First-principles data

* trigonal Sn2WMoS8 (P3m1): r2SCAN+rVV10 mean atomic volume 20.3 Å3/atom
* monoclinic Rb2CeMnO4 (P2/m): r2SCAN+U maximum local magnetic moment 4.31 μB, J_s 0.00 T, min(E_non-FM) − E_FM -1 meV per magnetic atom
* C8H10CdClN5O2S2 (P21): r2SCAN+rVV10 G 9.3 GPa, E 24.2 GPa, Poisson's coefficient ν 0.30, ρ 2.23 g/cm³, bulk modulus 19.7 GPa, universal anisotropy 0.91
* orthorhombic SrMg2In (Cmcm): DFT (r2SCAN) mean atomic volume 29.7 Å3/atom
* tetragonal CsAuI2Cl (I4/mmm): r2SCAN+rVV10 hole effective mass m_h* in the (001) plane 0.13 mₑ, hole mass parallel to the c-axis 2.5 mₑ
* monoclinic NbRhPt4 (C2/m): DFT (r2SCAN) distance between nearest platinum atoms 2.75 Å, minimum Nb–Rh interatomic distance 2.77 Å
* GGG (Gd3Ga5O12): PET-OMat-S (machine-learned potential) mean atomic volume 12.2 Å3/atom [lab value: volume 11.87 Å³/atom (diffraction)]
* tetragonal C10H8CdN2O4S (P-42_1m): r2SCAN+rVV10 principal EFG component V_zz at the S site 0.60 ×10²¹ V/m², EFG asymmetry parameter η at the S site 0.00, S quadrupolar coupling magnitude 1.01 MHz, highest nuclear quadrupole resonance frequency of sulfur 0.504 MHz
* monoclinic GeC2O4 (C2/c): r2SCAN+rVV10 mean atomic volume 12.8 Å3/atom
* La2Pt3AgGe4 (P-4m2): DFT (r2SCAN) minimum Pt–Ge interatomic distance 2.49 Å, minimum Ag–Ge interatomic distance 2.61 Å, minimum La–Ge interatomic distance 3.32 Å
* tetragonal Ba4BiP2 (I-42d): r2SCAN+rVV10 resistivity–mean free path product along the worst axis 51.8 ×10⁻¹⁶ Ω m², transport spin polarization -3 %
* Pd7Ge2Sb (I4/mmm): DFT (r2SCAN) mean Bader effective charge Q_B of Pd -0.22 e, mean Bader effective charge Q_B of Ge 0.51 e, mean Bader effective charge Q_B of Sb 0.53 e
* monoclinic Ca2PtSnO6 (P2_1/c), point defect N(O), crystallographic site 4e, x/a = 0.14, y/b = 0.2, z/c = 0.45: r2SCAN with HSE06 band edges number of unpaired electrons (q = 0) 1, number of unpaired electrons (q = -1) 0.00
* trigonal Na3TcO5 (P3_121): r2SCAN shifted to the HSE06 gap static refractive index n(0) 2.04, ε_inf 4.17, refractive index at 589 nm 2.16, optical anisotropy Δn in the long-wavelength limit 0.017, birefringence Δn at 589 nm 0.023, Abbe's number 11
* BaAg2S2 (I41/amd): r2SCAN+rVV10 mean atomic volume 26.1 Å3/atom [lab value: BaAg2S2 (P-3m1): volume 23.97 Å³/atom (diffraction)]
* orthorhombic CeMgZr3N6 (Cmc2_1): DFT (r2SCAN) mean atomic volume 12.6 Å3/atom